Computed values

LaCuBN (P4/nmm) by r2SCAN meta-GGA -> reflectance (450 nm) 27 %, reflectance (550 nm) 32 %, reflectance (633 nm) 51 %, reflectance (650 nm) 58 %
F-43m GaAs(110) on I-42d CuInS2(110) by r²SCAN+rVV10 (remark: this method missed its lab check) -> conduction offset (film less substrate) 0.68 eV
ScPd6In5 (Cmmm) by r2SCAN meta-GGA -> electrons per atom (filled shells, In 5p) 2.2, band centre from the Fermi level (filled shells, In 5p) -3.67 eV
MnNiSi (P21/m) by r2SCAN meta-GGA -> resistivity times mean free path along worst axis 33.2 ×10⁻¹⁶ Ω m², spin polarisation of current 55 %
Ga4Al3N5P2 (Cm) by PET-MAD-S 1.6 (machine-learned potential) -> volume 13.2 Å³/atom
Eu2TmTaO6 (C2/m) by r²SCAN shifted to the HSE06 gap -> refractive index at 589 nm (nearly perpendicular to the ab plane) 2.42, refractive index at 589 nm (along b) 2.50, refractive index at 589 nm (at 8° from a) 2.60
SrLaO4 (Cm), +1.5% biaxial strain in the (100) plane by PET-OMat-S (machine-learned potential) -> lowest optical phonon at the zone centre (negative if imaginary) 96.62 cm⁻¹
Cs2KMnCl6 (I4/mmm) by r²SCAN+U+rVV10 shifted to the HSE06 gap -> refractive index at long wavelengths 1.75, electronic permittivity 3.06, refractive index at 589 nm 1.74, birefringence at long wavelengths 0.109, birefringence at 589 nm 0.212, onset of direct absorption at 1 per μm 1.73 eV
RbInO2 (R-3m), constrained to the KInO2 lattice by r²SCAN+D4 -> lowest optical phonon at the zone centre (negative if imaginary) 100.8 cm⁻¹, mean electronic relative permittivity 3.757, long-wavelength refractive index (mean over directions) 1.938, birefringence (extraordinary less ordinary index) -0.127
K2NiF4-type dicalcium silicate, positive charge carriers (holes) by r²SCAN + SOC -> highest power factor over relaxation time (300 K) 17 ×10¹⁰ W/(m K² s), highest power factor over relaxation time (600 K) 42 ×10¹⁰ W/(m K² s), highest power factor over relaxation time (900 K) 60 ×10¹⁰ W/(m K² s)
β-osmium tetraphosphide by r2SCAN meta-GGA -> nearest neighbours (P–P) 2.16 Å, nearest neighbours (Os–P) 2.33 Å
Ta2Se3 (P21/m) by r2SCAN meta-GGA -> volume 20.3 Å³/atom
Sr2AuSi3 (Fmmm) by r2SCAN meta-GGA -> states at Fermi level with spin-orbit coupling 0.12 per eV per atom
Pt2Ag4Au3 (P-1) by r2SCAN meta-GGA -> reflectance (450 nm) 52 %, reflectance (550 nm) 59 %, reflectance (633 nm) 63 %, reflectance (650 nm) 64 %
MgHg2S3 (P3m1) by HSE06 hybrid DFT -> formation energy -0.69 eV/atom
CaLa7Y24O48 (R-3) by HSE06 hybrid DFT -> magnetic moment 0.00 μB/atom
spinel silicon nitride, lithium interstitial defect (Li(i)), in the growth regime where the defect forms most readily by r²SCAN with HSE06 band edges (remark: further charges may be stable) -> formation energy with Fermi level at valence band top (charge +1) 2.06 eV
Ca4NiO6 (R-3c), calcium vacancy (VCa), Wyck. 6a, frac. coords. 0 0 0.25 by r²SCAN with HSE06 band edges (remark: further charges may be stable) -> transition level above valence band (0/-1) 0.95 eV, transition level below conduction band (0/-1) 2.09 eV, transition level above valence band (-1/-2) 1.35 eV, transition level below conduction band (-1/-2) 1.69 eV
NiRh5Ga6 (C2/m) by r2SCAN meta-GGA -> permittivity at 633 nm (ε1) 1.5, permittivity at 633 nm (ε2) 13
NaMnCrF6 (P321), temperature: 600 K by r²SCAN+U -> lattice thermal conductivity 1.4 W/(m K), isotopically pure lattice thermal conductivity 1.4 W/(m K), lattice thermal conductivity in 100 nm grains 1.3 W/(m K), lattice thermal diffusivity 0.44 mm²/s, isochoric heat capacity 3.06 MJ/(m³ K), heat capacity weighted anharmonic linewidth percent of frequency 7.7
TaNbSi2P2 (Pm) by HISS -> density of states within about 0.4 eV of the Fermi level 0.292 states/eV per atom
CsMg4Mn6O15 (Im-3m) by r²SCAN + SOC -> orbital moments (spins along a, Mn) -0.013 μB
zircon-type scandium arsenate, scandium self-interstitial (Sc(i)) by HSE06 hybrid DFT -> transition level above valence band (+3/+1) 3.21 eV, transition level below conduction band (+3/+1) 2.79 eV, transition level above valence band (+1/-1) 4.40 eV, transition level below conduction band (+1/-1) 1.60 eV
BaLaO2 (R-3m) by r2SCAN meta-GGA -> density 5.76 g/cm³, energy above competing phases 47 meV/atom, cohesive energy 5.87 eV/atom, states at Fermi level 0.16 per eV per atom
K2GeTe4 (P21/c) by HSEsol -> volume 36.8 Å³/atom [observed: volume = 37.42 Å³/atom (diffraction)]
65.8SiO2·21.5Al2O3·12.8P2O5 glass by r²SCAN+rVV10 (remark: a learned potential made the glass) -> density 2.37 g/cm³
Sb3O(PO4)3 (P21/m) by r2SCAN meta-GGA -> mean Bader basin volume (Sb) 15.5 Å³, mean Bader basin volume (P) 2.9 Å³, mean Bader basin volume (O) 16.6 Å³
Cs2Cu2HfSe4 (C222) by HSE06 hybrid DFT -> calculated least direct gap 3.02 eV, calculated band gap with spin-orbit coupling 2.68 eV, calculated least direct gap with spin-orbit coupling 3.01 eV
Cu4HfTe4 (I-42m) by r²SCAN + SOC (remark: The undoped crystal's own electrons and holes change the coefficient by 10 μV/K or more up to 10¹⁸ per cm³ at 900 K, and the second set's often at heavier doping and lower temperature too. Those values hang on the gap, and on giving electrons and holes the same relaxation time. r2SCAN usually makes a gap too narrow. HSE06 gives these bands a gap of 1.88 eV) -> undoped Seebeck coefficient (900 K) 7 μV/K
K3LaTh2Te6 (C2/m) by r²SCAN+rVV10 -> states at the Fermi level 0.59 per eV per atom
gallium (R-3m), -2.25% (0001) biaxial strain by DFT (PBEsol) -> calculated band gap 0.00 eV [observed: unstrained Ga (Cmce): band gap = 0 eV (a metal, no gap)]
CsRbHgTe (P4222) by TM -> hole mass (harmonic mean over directions) 0.730 m_e, energy relative to the F-43m order -5.330 meV/atom